With PBE, we obtain for CsGdZnTe₃ in Cmcm a volume of 38.2 Å³/atom. In experiments on it, the volume is 35.98 Å³/atom (153 K, diffraction). Calculations on cubic CdSe in F4̄3m with CHGNet 0.3.0 (machine-learned potential) yield a volume of 29.9 Å³/atom. Experiment gives CdSe (P63mc) a volume of 28.05 Å³/atom (diffraction). With r2SCAN, we obtain for LiPtF₆ in R3̄ a volume of 12.0 Å³/atom. Calculations on Cu₂SnS₃ in C2 with r²SCAN+rVV10 yield a volume of 19.8 Å³/atom. In the lab, Cu2SnS3 (Cc) shows a volume of 20.06 Å³/atom (293 K, diffraction). Calculations on zinc-blende GaAs in F-43m (-2% biaxial strain in the (001) plane) with GFN1-xTB (tight binding) yield a volume of 23.6 Å³/atom. In the lab, unstrained GaAs (F-43m) shows a volume of 22.59 Å³/atom (diffraction). Calculations on LiNi3Fe2O8 in Cm with r2SCAN yield a volume of 9.8 Å³/atom. With PBE+D3(BJ), we obtain for Al₃B₃N₃Sb₂P in P6̄2m a volume of 15.2 Å³/atom. Calculations on In₄Ga₂Bi₃ in R3̄m with r2SCAN yield a volume of 27.6 Å³/atom. Calculations on antifluorite Mg₂Sn in Fm3̄m with PET-MAD-S 1.6 (machine-learned potential) yield a volume of 25.6 Å³/atom. Experimentally, Mg2Sn (Fm-3m) has a volume of 25.73 Å³/atom (diffraction). With PBE, we obtain for KCr₃Te₃ in P6₃/m a volume of 25.2 Å³/atom. With AM05, we obtain for LiCu2Ge in Fm-3m a volume of 12.4 Å³/atom. Experimentally, it has a volume of 12.78 Å³/atom (diffraction). Calculations on Cs₂KLaF₆ in Fm3̄m with r2SCAN yield a volume of 22.9 Å³/atom. With EAM (force field), we obtain for fluorite-type CuAl₂ a volume of 17.0 Å³/atom. Measurements on CuAl2 (I4/mcm) find a volume of 14.96 Å³/atom (diffraction). Calculations on rhombohedral YOF with PBEsol yield a volume of 12.9 Å³/atom. When YOF (R-3m) is measured, the volume is 13.10 Å³/atom (diffraction). Calculations on bcc W with LAK yield a volume of 16.5 Å³/atom. When it is measured, the volume is 15.85 Å³/atom (298 K, diffraction). With r²SCAN+rVV10, we obtain for AgNbCl₆ in P312 a volume of 24.0 Å³/atom. With LDA, we obtain for Li₂PtGa in F4̄3m a volume of 13.1 Å³/atom. When Li2PtGa (F-43m) is measured, the volume is 13.97 Å³/atom (diffraction). Calculations on LaRu2Si2 in I4/mmm with MACE-MPA-0 (machine-learned potential) yield a volume of 18.0 Å³/atom. With PBE, we obtain for HfZrN in P3m1 a volume of 16.1 Å³/atom. With r²SCAN+rVV10, we obtain for K₃SeS₂ in P6̄2m a volume of 31.2 Å³/atom. Calculations on SrGa₂Sn₄ in Amm2 with HSE06 yield a volume of 30.0 Å³/atom. Calculations on thiospinel CoNi₂S₄ (+1% biaxial strain in the (100) plane) with PET-MAD-S 1.6 (machine-learned potential) yield a volume of 14.6 Å³/atom. Calculations on KCrF₃ in P4/mmm with r²SCAN+U yield a volume of 14.5 Å³/atom. In experiments on KCrF3 (I4/mcm), the volume is 14.69 Å³/atom (diffraction). With PBEsol, we obtain for BaPd₈P in Fm3̄m a volume of 18.9 Å³/atom.